Simulation summary

According to optB86b-vdW, Rh2In2Sn (P-3m1) (-3% biaxial strain in the (0001) plane) has a volume per atom of 19 Å3/atom. At the r²SCAN level, tetragonal LiCuIn2Te4 (I-4) shows a volume per atom of 32 Å3/atom. At the MACE-MPA-0 (machine-learned potential) level, PbSi7C2Ge6 (Imm2) shows a volume per atom of 20 Å3/atom. At the r²SCAN level, tetragonal NdNi2Sb2 (I4/mmm) shows a volume per atom of 20 Å3/atom. At the r2SCAN+rVV10 level, orthorhombic BaSrCdAs2 (Cmc21) shows a volume per atom of 30 Å3/atom. According to GGA-PBEsol, tetragonal ScRhGaAl4 (P4/mmm) has a volume per atom of 17 Å3/atom. According to r²SCAN, palladosilicide (dipalladium silicide) has a volume per atom of 14 Å3/atom. In experiments on it, the volume is 13.94 Å³/atom (diffraction). According to r²SCAN, cotunnite-type barium dihydride has a volume per atom of 18 Å3/atom. Experimentally, it has a volume of 18.54 Å³/atom (diffraction).